Computed values

LDA gives Cu5InAl4 (space group P4/mmm, #123) an electronic DOS in a window of about ±0.2 eV centered on the Fermi energy of 0.277 states/eV per atom.

r²SCAN+D3(BJ) predicts that Na2TlNbO4 (space group I-42m, #121) (ε_biax = -1% in the (001) plane) has a minimum optical phonon frequency ω_min at the Γ point (imaginary modes negative) of 29.87 cm^-1, a mean high-frequency relative permittivity of 3.685, a static refractive index n(0) averaged over directions of 1.920 and a linear birefringence (e-ray index minus o-ray index) of -0.029.

r²SCAN with HSE06 band edges gives interstitial hydrogen (H(i)) in magnesite (MgCO3) (space group R-3c, #167) (growth conditions giving the lowest defect formation energy) a formation energy ΔEf with the Fermi level at the center of the bandgap of 2.18 eV.

r²SCAN+rVV10 gives CrSe2 (space group P63/mmc) a mean phonon frequency ⟨ω⟩ for Cr atoms of 250 cm^-1 and a mean phonon frequency ⟨ω⟩ for Se atoms of 157 cm^-1.

r²SCAN with spin–orbit coupling predicts that hole carriers in Ba2BiScO6 (space group Fm-3m, #225) has an absolute Seebeck coefficient S(T = 900 K) at doping level N = 1e+18 cm⁻³ of 846 μV/K, an absolute Seebeck coefficient S(T = 900 K) at doping level N = 1e+19 cm⁻³ of 648 μV/K, an absolute Seebeck coefficient S(T = 900 K) at doping level N = 1e+20 cm⁻³ of 450 μV/K and an absolute Seebeck coefficient S(T = 900 K) at doping level N = 1e+21 cm⁻³ of 252 μV/K.

r²SCAN shifted to the HSE06 gap gives Bi3CmO6 (space group R3) a n(E ⊥ c) at 589 nm of 2.50 and a refractive index nc at 589 nm of 2.46.

r2SCAN gives LaH2 (space group Pnma, #62) a volume per atom of 13.9 Å³ per atom. Experiment gives LaH2 (Fm-3m) a volume of 15.09 Å³/atom (diffraction).

r2SCAN predicts that Li2GeO3 (space group Cmc2_1, #36) has a single-crystal elastic constant C44 of 56.0 GPa, a single-crystal elastic constant C55 of 46.6 GPa and a single-crystal elastic constant C66 of 37.9 GPa.

r²SCAN with spin–orbit coupling predicts that electron transport in HgCdTe2 (space group P-4m2, #115) (remark: The undoped crystal's own electrons and holes change the coefficient by 10 μV/K or more up to 10¹⁸ per cm³ at 600 K and up to 10¹⁹ at 900 K, and the second set's often at heavier doping and lower temperature too. Those values hang on the gap, and on giving electrons and holes the same relaxation time. r2SCAN usually makes a gap too narrow. HSE06 gives these bands a gap of 0.45 eV) has an absolute Seebeck coefficient S(T = 300 K) at doping level N = 1e+18 cm⁻³ of -79 μV/K and an absolute Seebeck coefficient S(T = 300 K) at doping level N = 1e+19 cm⁻³ of -40 μV/K.

r²SCAN with spin–orbit coupling gives hole carriers in Ga2TeSe4 (space group I4/m, #87) a maximum power factor per unit relaxation time (PF/τ) at room temperature of 11 ×10¹⁰ W/(m K² s), a maximum power factor per unit relaxation time (PF/τ) at 600 K of 33 ×10¹⁰ W/(m K² s) and a maximum power factor per unit relaxation time (PF/τ) at 900 K of 47 ×10¹⁰ W/(m K² s).

PBEsol+SOC gives EuSe2 (space group P4/nmm, #129) (cell parameters taken from LaSe2) a magnetic moment per atom of 2.10 μ_B/atom. In the lab, unstrained EuSe2 (tetragonal, I4/mcm) shows a saturation moment per atom of 2.333 μB (single crystal, in a saturating field, 2 K, isothermal magnetisation).

r2SCAN gives AgAlSeS (space group I2_12_12_1, #24) (at 300 kelvin) a frequency at which the normalised accumulated lattice thermal conductivity for 100 nm crystallites reaches 50% of 44 cm^-1 and a frequency at which the normalised accumulated lattice thermal conductivity for 100 nm crystallites reaches 90% of 359 cm^-1.

CHGNet 0.3.0 (machine-learned potential) gives Ba3Fe2CuO8 (space group Pmmm) a volume per atom of 14.0 Å³ per atom.

r2SCAN gives CaMnZnP2 (space group P2/m) a magnetic moment per atom of 0.00 μ_B/atom.

r²SCAN+rVV10 predicts that Rb2SnCl4F2 (space group C2/m, #12) has a per-atom electron population of the occupied Cl(3p) states of 5.5, a normalized first moment of the occupied Cl 3p projected density of states about the VBM of -1.17 eV, a per-atom electron population of the occupied F(2p) states of 5.6 and a normalized first moment of the occupied F 2p projected density of states about the VBM of -2.57 eV.

r²SCAN+rVV10 gives K4MgCl6 (space group R-3c, #167) an enthalpy of formation of -2.30 eV per atom.

r2SCAN predicts that LaAlF6 (space group R-3m, #166) has an abs(CQ) for Al of 1.54 MHz, a highest Al NQR frequency of 0.462 MHz, an electric field gradient Vzz at F of -6.82 ×10²¹ V/m² and an EFG asymmetry (F) of 0.74.

r²SCAN+D4 gives 1T-PtS2 (0001) an E_surf of 0.17 J/m².

r2SCAN gives A15 V3Pt (space group Pm-3n, #223) ((001) plane strained biaxially by +2.4%, remaining dimensions unchanged) (remark: without LO-TO splitting) a highest Γ-point phonon frequency of 253 cm^-1.

r2SCAN predicts that Ba2LaCu2VO8 (space group P4/mmm) has a shear modulus of 76.0 GPa, a Young modulus of 192 GPa, a Poisson coefficient of 0.26, a theoretical density of 6.61 g/cm3, a bulk modulus (K) of 131 GPa and a Ranganathan–Ostoja-Starzewski anisotropy index of 0.32.

PET-OMat-S (machine-learned potential) predicts that Cu3PSSe3 (space group Cm, #8) has an enthalpy of formation of -0.18 eV per atom.

r²SCAN+rVV10 gives K2O(111) on an InSbS3(001) substrate a work of separation W_sep of 0.31 J/m², a shortest nearest-neighbor distance across the interface of 3.20 Å and an interface dipole potential step ΔV of -2.10 eV.

HSE06 gives Pb2Cu3O2(NO3)2(SeO3)2 (space group Cmc2_1, #36) a maximum absolute site-projected moment within Cu spheres of 0.73 Bohr magnetons and a maximum absolute site-projected moment within O spheres of 0.21 Bohr magnetons.

r2SCAN gives LaYO3 (space group P2_1/m, #11) a gravimetric heat capacity (T = 300 K) of 0.379 kJ/(kg K).